Within r²SCAN, Sc2GeSb [No. 166] is found to have a volume of 23.1 Å³ per atom.
Within r²SCAN+D3(BJ), CBrAs [R3m] (-1% biaxial strain in the (0001) plane) is found to have a volume of 29.2 Å³ per atom.
Y2Mn3Si5 [No. 128] was studied in r²SCAN, where its volume equals 15.6 Å³ per atom.
Within PET-OMat-S (machine-learned potential), Sb3Ga2PAs4 [No. 44] is found to have a volume of 28.5 Å³ per atom.
BiSbO4 (bismuth antimonate) [No. 88] was studied in PET-OMat-S+D3(BJ) (machine-learned potential), where its volume equals 13.7 Å³ per atom. Experimentally, BiSbO4 (C2/c) has a volume of 12.86 Å³/atom (293 K, diffraction).
Si5C [No. 44] (at 6 GPa) was studied in PET-OMAD-S (machine-learned potential), where its volume equals 15.4 Å³ per atom.
hexagonal ε-niobium nitride (at 1.5 GPa) was studied in r²SCAN, where its volume equals 10.8 Å³ per atom. Experimentally, NbN (Fm-3m) at ambient pressure has a volume of 10.50 Å³/atom (diffraction).
CaLaCuSe2S [No. 63] was studied in r²SCAN, where its volume equals 24.0 Å³ per atom.
Within r²SCAN, EuSe2 (europium diselenide) [No. 129] is found to have a volume of 24.5 Å³ per atom.
Within r²SCAN, Cs2PbW3O12 [No. 165] is found to have a volume of 22.8 Å³ per atom.
Within r²SCAN+U+rVV10, CsTiBr3 [C2/m] is found to have a volume of 32.3 Å³ per atom. As measured, CsTiBr3 (P63/mmc) has a volume of 32.27 Å³/atom (diffraction).
Th7Rh3 [No. 186] was studied in LAK, where its volume equals 29.0 Å³ per atom. Experimentally, it has a volume of 27.40 Å³/atom (diffraction).
Ni3Pd2Al [No. 12] was studied in EAM (force field), where its volume equals 13.4 Å³ per atom.
Zr4C3O [Cmmm] was studied in r²SCAN, where its volume equals 12.8 Å³ per atom.
Within r²SCAN, MoWTl2O8 [No. 71] is found to have a volume of 13.2 Å³ per atom.
Pr2Co7B3 [No. 191] was studied in r²SCAN, where its volume equals 12.1 Å³ per atom. Measurements on it find a volume of 12.15 Å³/atom (diffraction).
Ir4P4Te3S [No. 146] was studied in r²SCAN+D3(BJ), where its volume equals 17.6 Å³ per atom.
Within r²SCAN, a random mixed crystal of NiAl0.5Ga0.5 [No. 221] is found to have a volume of 11.8 Å³ per atom.
Within r²SCAN, Na4Al3Ta(PO4)6 [No. 1] is found to have a volume of 11.8 Å³ per atom.
Within r²SCAN+U, Tl2MnF6 [Fm-3m] is found to have a volume of 17.0 Å³ per atom.
Zr3NiAu2Al3 [No. 189] was studied in r²SCAN, where its volume equals 17.6 Å³ per atom.
ilmenite iron(II) titanate [No. 148] was studied in HSE06, where its volume equals 10.5 Å³ per atom. Measurements on FeTiO3 (R-3) find a volume of 10.53 Å³/atom (diffraction).
Ca2AuAl [No. 11] was studied in r²SCAN, where its volume equals 27.0 Å³ per atom.
Within r²SCAN, TiCrB4 [No. 55] is found to have a volume of 8.4 Å³ per atom.